Formula  Space group  System  lab value  Theory  Remark  Result
KBa2CoO5  I4/mcm  -  -  r2SCAN+U  -  crystal density 4.82 g/cm³; energy above the convex hull of competing phases 108 meV atom⁻¹; DOS at the Fermi level 0.90 per eV per atom
In2AlN2Sb  Imm2  -  -  PET-OMat-S (machine-learned potential)  -  formation energy per atom 0.0 eV/atom
Zr2RuC  P63/mmc  -  -  PET-OMat-S (machine-learned potential)  -  wavenumber of the lowest-lying optical phonon at the Brillouin zone centre (negative if imaginary) 42.24 cm^-1
zinc-blende gallium phosphide  -  -2.25% biaxial strain parallel to (001), zero out-of-plane strain  -  GGA-PBEsol  -  mean distance to the closest neighbouring atom 2.318 Å; minimum first-shell distance around Ga 2.318 Å; d_max from Ga to its first coordination shell 2.318 Å
erlichmanite (osmium disulfide)  -  -  -  PET-OMAD-S (machine-learned potential)  without LO-TO splitting  highest-frequency Γ mode without LO–TO splitting 451 cm^-1
α-silicon nitride  -  -  density 3.17 g/cm³ (trigonal), cohesive energy 3993.2 kJ/mol (α)  r2SCAN meta-GGA  -  crystal density 3.19 g/cm³; energy above the convex hull of competing phases -497 meV atom⁻¹; atomization energy per atom 6.02 eV/atom
L12 trititanium aluminide  -  -  Ti3Al (P63/mmc): shear modulus 59 GPa, Poisson's ratio 0.31 (polycrystal, 298 K); Ti3Al (α2, P63/mmc): Young's modulus 145 GPa  GGA-PBEsol  -  density of states within about 0.4 eV of the Fermi energy 1.113 states/eV per atom; G_VRH 71.41 GPa; Hill-averaged Young's modulus 178.8 GPa; frequency of the highest optical mode at Γ in the computed cell 302.6 cm^-1; mixing energy relative to Al and Ti in the Fm-3m structure -312.9 meV atom⁻¹; Poisson's ratio (Voigt–Reuss–Hill average) 0.252
OsBe2  P63/mmc  -  -  r2SCAN meta-GGA  -  formation energy per atom -0.3 eV/atom
LaSbS  I4/mmm  -  -  r2SCAN+rVV10  -  crystal density 6.16 g/cm³; energy above the convex hull of competing phases 11 meV atom⁻¹; atomization energy per atom 5.20 eV/atom; DOS at the Fermi level 0.10 per eV per atom
ZnTe  F-43m  -  -  PET-OMat-S (machine-learned potential)  -  E − EWZ -1.69 meV atom⁻¹
rhombohedral aluminum fluoride  -  at a pressure of 2.5 GPa  AlF3 (R-3c) at ambient pressure: band gap 11.0 eV (approximate value)  HSE06 hybrid DFT  -  computed smallest valence-to-conduction band gap at the same k-point 10.58 eV
VMnB4  P-6m2  -  -  r2SCAN meta-GGA  -  crystal density 5.03 g/cm³; energy above the convex hull of competing phases 314 meV atom⁻¹; atomization energy per atom 5.70 eV/atom; DOS at the Fermi level 0.35 per eV per atom
CsCN3H4  Pnma  -  -  r2SCAN meta-GGA  -  computed bandgap 4.6 eV
WGeSi  P4/nmm  -  -  r2SCAN meta-GGA  -  density of states within about 0.2 eV of the Fermi energy 0.109 states/eV per atom; G_VRH 179.3 GPa; Hill-averaged Young's modulus 417.9 GPa; elastic tensor component C11 403.5 GPa; elastic tensor component C12 115.8 GPa; elastic tensor component C13 93.32 GPa
rock-salt zinc oxide  -  at a pressure of 6 GPa  ZnO (P63mc) at ambient pressure: Poisson's ratio 0.36 (polycrystal, 298 K), longitudinal speed of sound 6350 m/s, transverse speed of sound 3 km/s, Debye temperature 416 K  GGA-PBEsol  -  elastic tensor component C44 83.76 GPa; Poisson's ratio (Voigt–Reuss–Hill average) 0.339; polycrystalline longitudinal elastic wave velocity vl 6.674 km s⁻¹; transverse elastic wave velocity in the polycrystal 3.292 km s⁻¹; ΘD (elastic) 520.1 K
CaNi2Zn3  P6/mmm  -  -  r2SCAN meta-GGA  -  formation energy per atom -0.3 eV/atom
hexagonal close-packed lutetium  -  at a pressure of 8 GPa  -  PET-MAD-S 1.6 (machine-learned potential)  -  wavenumber of the lowest-lying optical phonon at the Brillouin zone centre (negative if imaginary) 61.79 cm^-1
ordered ZnSe0.5Te0.5  P-4m2  -3.6% biaxial strain parallel to (001), zero out-of-plane strain  -  r2SCAN+D4  -  energy difference ΔE with respect to the unstrained lattice 29.13 meV atom⁻¹; mean biaxial stress (tension positive) -5.585 GPa
Cs2AgBiBr6  Fm-3m  -  Young's modulus 22.6 GPa, C11 44.5 GPa (by inelastic x-ray scattering, on a single crystal), C12 19.4 GPa (single crystal, 293 K, Brillouin light scattering), C44 10.1 GPa (single crystal, 293 K, Brillouin light scattering)  GGA-PBEsol  -  G_VRH 9.59 GPa; Hill-averaged Young's modulus 25.72 GPa; elastic tensor component C11 46.04 GPa; elastic tensor component C12 17.28 GPa; elastic tensor component C44 7.28 GPa
rhombohedral Al4C3  R-3m  at 2 GPa  Al4C3 (R-3m) at ambient pressure: volume 11.42 Å³/atom (diffraction)  DFT-LDA  -  atomic volume 11 Å3/atom
Li5TiP3  C2/m  -  -  HSE06 hybrid DFT  -  computed bandgap 1.2 eV
Y2GaSbO7  Imma  -  -  r2SCAN meta-GGA  -  electron effective mass for density of states calculations 0.39 mₑ; electron effective mass in the lightest direction 0.38 mₑ; largest principal value of the conduction-band effective mass tensor 0.42 mₑ; interband spacing to the next-higher band at the electron band edge 1.43 eV; valence-band DOS effective mass 2.09 mₑ; lowest hole effective mass in any crystal direction 0.85 mₑ
HgBe3S4  P3m1  -  -  GGA-PBE  doubtful  εs 11
ScCoB4  Pbam  -  -  a learned potential, quasi-harmonic to first order, on a structure that the potential relaxed and DFT didn't  -  direction-averaged linear CTE at 300 K (MLIP) 6.5 ppm/K; average linear CTE (300–1000 K, MLIP) 8.5 ppm/K; MLIP-predicted mode-averaged Gruneisen parameter at T = 300 K 1.41; αV KT (300 K, ML potential) 4.29 MPa/K; a-axis CTE at 300 K (MLIP) 4.5 ppm/K; b-axis CTE at 300 K (ML potential) 4.7 ppm/K